Q: What does PET-MAD-S 1.6+D3(BJ) (machine-learned potential) give for SrNbOsGa (F4̄3m)?
A: The volume is 17.7 Å³/atom.

Task: estimate the r²SCAN result for Na₃PdAs₃ (Pnma).
Answer: volume 23.0 Å³/atom

Task: estimate the rev-vdW-DF2 result for SrBrCl (Cmmm).
Answer: volume 36.2 Å³/atom

Q: What does r²SCAN give for BaIn₂O₄ (P2₁/c)?
A: The volume is 14.8 Å³/atom.
In the lab, BaIn2O4 (P21/c) shows a volume of 14.68 Å³/atom (diffraction).